Computed values

CsCl-type TiRu / PBEsol / volume: 14.1 Å³/atom [experiment: volume 14.47 Å³/atom (diffraction)]
VClF in Pmma / r2SCAN+U / crystal density: 3.24 g/cc
NaSn2As2 in R-3m, +1% biaxial strain in the (0001) plane, other dimensions held / r2SCAN+D3(BJ) / theoretical bandgap energy: 0.00 eV [experiment: unstrained NaSn2As2 (R-3m): band gap 0 eV (a metal, no gap)]
Ti6In2H in P-3m1 / anisotropic Eliashberg theory in r2SCAN / Tc (anisotropic Eliashberg, r2SCAN): 3.2 K
CaOs4B4 in P4_2/n, no spin / PBE / compression modulus: 242 GPa
NaBa4Bi3O12 in Im-3m / r2SCAN, of the electrons alone, at long wavelengths / refractive index: 2.160 / optical anisotropy Δn: 0.000
BaNb2V2O11 in R-3m / r²SCAN / volume: 15.7 Å³/atom
NaNO3 in R32 / r²SCAN / maximum thickness-mode coupling k_t² for longitudinal bulk acoustic waves: 1.8 % / largest e33 over all crystal orientations: 0.22 C/m²
Lu2O2S in P-3m1 / rev-vdW-DF2 / magnetic moment per atom: 0.00 μB per atom
ScAsO4 in I4_1/a / HSE06 / theoretical bandgap energy: 5.61 eV
Fe9Si5O20 in C2 / r2SCAN+U / crystal density: 4.67 g/cc / E_compound − E_competing phases: 41 meV per atom
K2NaTlBi2 in Ibam / HSE06 / theoretical smallest direct gap: 0.16 eV